FeB-type TiSi (Pnma): calculated and measured properties

Heat capacity at 300 K: expt.: 45.4 J/(mol K) (heat capacity, 298 K) | calculated: r²SCAN, quasi-harmonic to first order, at constant pressure, with the electrons' part, if any 42.8 J/(K mol TiSi); first-order quasi-harmonic phonons in HSE06 (with r²SCAN's k-mesh correction) 42.4 J/(K mol TiSi); DFT (PBEsol) 42.7 J/(K mol TiSi); DFT (r2SCAN) 42.68 J/(K mol TiSi); PET-OMAD-S (machine-learned potential) 42.64 J/(K mol TiSi)
Band gap: expt.: 0 eV (metallic, no gap) | calculated: MGGAC 0.00 eV; DFT (LDA) 0.00 eV; HSE12s 0.00 eV; r²SCAN+D3(BJ)-ATM 0.00 eV; r²SCAN-L 0.00 eV; TPSS 0.00 eV; PBE+rVV10L 0.00 eV; PBEsol+SOC 0.00 eV; DFT (PBE) 0.00 eV; DFT (r2SCAN) 0.00 eV; hybrid DFT (HSE06) 0.00 eV; DFT (PBEsol) 0.00 eV; LAK 0.00 eV; RPBE 0.00 eV
Resistivity at 300 K: expt.: 63 μΩ cm (orthorhombic); 60 μΩ cm (300 K) | calculated: DFT (r2SCAN) 20.75 μΩ cm; DFT (PBEsol) 19.6 μΩ cm; phonons alone in r²SCAN, at 300 K 20.86 μΩ cm